Crystal & Symmetry & Case & lab value & Method & Remark & Result \\
\hline
MnFeN2 & I-42d & (102) surface & - & r2SCAN & - & surface energy 1.6 J/m2 \\
amorphous germanium-arsenic-selenium (14 at.% Ge, 8 at.% As and 78 at.% Se) & - & - & - & r2SCAN+rVV10 & a learned potential made the glass & harmonic heat capacity (500 K) 0.314 J/(g K); harmonic heat capacity (600 K) 0.316 J/(g K) \\
C$_{8}$H$_{11}$BO$_{4}$ & P$\bar{1}$ & - & volume 9.09 Å³/atom (105 K, diffraction) & r2SCAN+rVV10 & - & volume 9 Å³/atom \\
ZrAl$_{5}$ & Cmmm & - & - & r2SCAN & - & permittivity at 633 nm (ε1) -2.9; permittivity at 633 nm (ε2) 28 \\
TaNb$_{5}$As$_{2}$P$_{4}$ & Imm2 & - & - & PBEsol & - & lowest optical phonon at the zone centre (negative if imaginary) 63.27 cm⁻¹ \\
Pt$_{5}$Sn & R32 & - & - & r2SCAN & - & absorption of a small sphere in water (400 to 700 nm) 17 μm²/μm³; absorption of a small sphere in water (700 to 1350 nm) 3.8 μm²/μm³ \\
Hf$_{4}$FeCu$_{3}$ & Pmmm & - & - & r2SCAN & - & elastic constant (C44) 30.5 GPa; elastic constant (C55) 55.7 GPa; elastic constant (C66) 52.1 GPa \\
Ga$_{2}$Te$_{5}$ & C2/m & temperature: 300 K & - & r2SCAN+rVV10 & - & median speed (heat carriers along the worst direction) 0.84 km/s; median lifetime (heat carriers along the worst direction) 40 ps \\
MgHfSe$_{3}$ & Cmc2$_{1}$ & - & - & r2SCAN+rVV10 & - & electron mass within layers 0.59 m_e; electron density of states mass 2.9 m_e; effective density of conduction states at 300 K 1.3e+20 per cm³; distance to the next conduction band 0.13 eV; hole mass 0.76 m_e; hole mass within layers 1.1 m_e \\
MnFe6Ga6 & Immm & - & - & r2SCAN & - & mean Bader basin volume (Mn) 13.0 Å³; mean Bader basin volume (Fe) 12.2 Å³; mean Bader basin volume (Ga) 15.3 Å³ \\
MgTe & Fm$\bar{3}$m & - & MgTe (phase not stated): band gap 3.6 eV & HSEsol & - & theoretical band gap 1.1 eV \\
AgVTeO$_{6}$ & P$\bar{3}$1c & - & - & r2SCAN & - & energy of formation -1.4 eV/atom \\
Ni$_{5}$Ta$_{4}$O$_{15}$ & P$\bar{3}$ & - & - & HSE06 & - & theoretical least direct gap 4.43 eV; density 8.18 g/cm³; energy above competing phases 19 meV/atom \\
Tl2Gd3Cu5S8 & Cm & - & - & r2SCAN & - & energy above hull 4 meV/atom; cohesive energy 4.49 eV/atom; density 6.46 g/cm³; formation energy with spin-orbit coupling -1.171 eV/atom \\
Rb$_{3}$Ag$_{2}$F$_{6}$ & I4/mmm & - & - & r2SCAN & - & states at the Fermi level per eV per atom of its element (Ag 4d) 0.50; states at the Fermi level per eV per atom of its element (F 2p) 0.10 \\
La$_{2}$ScAg$_{3}$ & P4/mmm & - & - & PET-OMat-S (machine-learned potential) & - & volume 25 Å³/atom \\